Calculated properties

Q: What does GGA-PBEsol give for antifluorite dilithium oxide (remark: doubtful)?
A: The mean κ_lat (T = 300 K) is 19.19 W/m·K and the mean phonon thermal conductivity κ_ph at room temperature, excluding phonon-isotope scattering is 19.76 W/m·K.

Q: What does r²SCAN give for tungsten nickel phosphide (WNiP₂) in P6₃/mmc?
A: The ΔE_f is -0.51 eV per atom.

Task: estimate the GGA-PBEsol result for Sc₂TcZn intermetallic in Fm3̄m.
Answer: crystal density 6.21 g/cm^3 and density of states at the Fermi level 0.79 per eV per atom

Q: What does r²SCAN give for antiperovskite Mn₃SnN in Pm3̄m?
A: The crystal density is 7.24 g/cm^3, the energy above the convex hull of competing phases is -8 meV/atom, the atomisation energy per atom is 3.88 eV per atom and the density of states at the Fermi level is 0.32 per eV per atom.

Task: estimate the GGA-PBEsol result for rock-salt BaSe in Fm-3m (-1.5% uniaxial strain along [110], other dimensions held).
Answer: directionally averaged hole effective mass (harmonic mean) 0.517 m_0, strain energy per atom 1.954 meV/atom and stress along the uniaxial loading direction (positive for tension) -1.078 GPa

Task: estimate the r2SCAN+U result for copper molybdenum fluoride (CuMoF₆) in P1̄.
Answer: ΔE_f -2.40 eV per atom

Experimentally, Re7B3 (P63mc) has a bulk modulus of 390 GPa (high-pressure X-ray diffraction).
Q: What does r²SCAN give for rhenium boride (Re₇B₃) in P6₃mc?
A: The bulk modulus K is 389 GPa.

Task: estimate the r2SCAN+D3 result for Sb₂(NH₃)NH₂Cl₁₁ in P1.
Answer: ΔE_f -0.66 eV per atom

Q: What does r²SCAN give for ordered Mg₀.₈Zn₀.₂O in I4/m (spin-paired calculation)?
A: The theoretical direct gap E_g^dir is 4.78 eV.

Task: estimate the PET-OMAD, anharmonic (SCPH), static frequency at 300 K (on a structure that the potential relaxed and DFT didn't) result for ordered CsRb₀.₅Na₁.₅As in R3̄m (temperature: 300).
Answer: static frequency of the lowest Γ-point optical phonon at room temperature from SCPH with a machine-learned potential 27 cm-1

Task: estimate the r2SCAN+rVV10 result for Zn₂(OH)₄·5H₂O in P1.
Answer: theoretical direct gap E_g^dir 3.97 eV

As measured, unstrained ZnS (zincblende, F-43m) has an electronic permittivity of 5.15. As measured, unstrained ZnS (β, F-43m) has a refractive index of 2.3 (300 K).
Task: estimate the GGA-PBEsol result for zinc-blende ZnS in F4̄3m (under +3.6% shear between [001] and [110]).
Answer: lowest q = 0 optical phonon frequency ν_opt (minus sign if imaginary) 275.2 cm-1, mean electronic dielectric constant ε_∞ 6.108 and polarization-averaged long-wavelength refractive index 2.471

Q: What does r²SCAN give for calcium zinc oxide (CaZnO₂) in I4₁/amd (remark: doubtful)?
A: The directionally averaged hole effective mass (harmonic mean) is 1.193 m_0.

Q: What does r²SCAN give for NaMgBi intermetallic in P4/nmm?
A: The crystal density is 4.91 g/cm^3 and the atomisation energy per atom is 2.22 eV per atom.

Task: estimate the PBEsol, Reuss's bound at 300 K result for NbB (niobium monoboride) in Fm3̄m.
Answer: bulk modulus in the Reuss approximation at room temperature calculated with the PBEsol functional 242 GPa

Q: What does r²SCAN give for Al₂CGe in P6₃/mmc?
A: The ΔE_f is -0.06 eV per atom.

Task: estimate the optB88-vdW result for CaTl intermetallic in Pm3̄m (using the CaHg cell parameters) (remark: doubtful).
Answer: mean carrier speed at the Fermi energy 9.344 10⁵ m/s

Task: estimate the r2SCAN+rVV10 result for cesium lutetium oxide (CsLuO₂) in R3̄m.
Answer: theoretical energy gap 2.67 eV

Task: estimate the r2SCAN+rVV10 result for AgAlO2 in P63/mmc.
Answer: total magnetic moment per atom 0.00 μB per atom

In the lab, Y2O3 (Ia-3) shows an optical gap of 5.61 eV (polycrystal, Tauc analysis of the UV absorption edge).
Task: estimate the r²SCAN result for A-type Y2O3 in P-3m1.
Answer: theoretical min. direct gap 5.242 eV

Task: estimate the PET-OMAD-S (machine-learned potential) result for antiperovskite Sc₃AlC.
Answer: atomic volume 17.8 Å^3/atom

When NaYF4 (β, fluorite structure, Fm-3m) is measured, the density is 3.87 g/cm³ (298 K).
Q: What does r²SCAN give for NaYF₄ (sodium yttrium tetrafluoride) in I4₁/amd?
A: The crystal density is 3.99 g/cm^3, the energy above the convex hull of competing phases is 18 meV/atom and the atomisation energy per atom is 5.44 eV per atom.

Measurements on CsLaNb2O7 (P4/mmm) find a volume of 15.49 Å³/atom (296 K, diffraction).
Task: estimate the r²SCAN result for Dion–Jacobson layered perovskite CsLaNb₂O₇.
Answer: atomic volume 15.7 Å^3/atom

Q: What does GGA-PBEsol give for ScGeSi in Cmcm (wavelength: 633, thickness: 10)?
A: The mean absorption cross section per unit volume of a small sphere in water at wavelengths from 700 to 1350 nm is 4.6 μm² per μm³ and the mean imaginary relative permittivity ε″ due to interband transitions in the 800–2500 nm range is 40.1.